First-principles data

Formula; Symmetry; System; Method; Remark; ΔHf [eV/atom]; observed
B2InP3; P3m1; -; r2SCAN; -; -0.09; -
MoS2; P6_3/mmc; -; HSE06+D3; -; -0.97; formation enthalpy = -65.8 kcal/mol (298 K, crystalline, fluorine bomb calorimetry)
BaCoSi2; Pmmn; -; r2SCAN; -; -0.46; -
K2PdSe10; Pbam; -; r²SCAN0; -; -0.50; -
AlGa4P4Sb; Imm2; -; PBEsol+D3(BJ); doubtful: it includes the strain energy of another functional's geometry; -0.28; -
Al2InZr; P4/mmm; -; optB88-vdW; -; -0.31; -
Al2In3P3Sb2; Imm2; -; AM05; doubtful: it includes the strain energy of another functional's geometry; -0.18; -
SrMg2Sn2; I4/mmm; -; MACE-MPA-0 (machine-learned potential); -; -0.44; -
AgMg4Rh; P4/mmm; -; MACE-MPA-0 (machine-learned potential); -; -0.30; -
AgAl4Co2Ir; C2/m; C2/m order; MACE-MPA-0 (machine-learned potential); -; -0.48; -
C2TiY; P6_3/mmc; -; r2SCAN; -; -0.65; -
Al4Ir3Pt; P4/mmm; -; r2SCAN; -; -1.02; -
orthorhombic NiGe; Pnma; -; vdW-DF; doubtful: it includes the strain energy of another functional's geometry; -0.10; -
CoMn7; I4/mmm; -; PBEsol; -; -0.03; -
LiInS; Cmcm; -; r2SCAN; -; -0.97; -
L12 ScAl3; Pm-3m; -; r²SCAN+D3; -; -0.49; formation enthalpy = -174 kJ/mol, or -0.451 eV/atom (L12 ordered cubic, 300 K)
CoIn2; P4/mmm; -; RPA@r²SCAN; -; 0.00; -
L12 PbPd3; -; -; LAK; doubtful: it includes the strain energy of another functional's geometry; -0.23; formation enthalpy = -118 kJ/mol (by direct synthesis calorimetry)
HfMg4; I4/mmm; -; r2SCAN; -; 0.05; -
RbAgGe2; P4/mmm; -; PBEsol; -; 0.45; -
NiO6RuYb2; C2/m; -; r²SCAN+U; -; -2.35; -
AlCu6Zn; P-6m2; -; HSE06; doubtful: it includes the strain energy of another functional's geometry; -0.12; -
Hg2K2STe2; C2/m; -; r²SCAN+rVV10; -; -0.70; -
BaSrCuP2; Cmc21; -; SevenNet-l3i5 (machine-learned potential); -; -0.80; -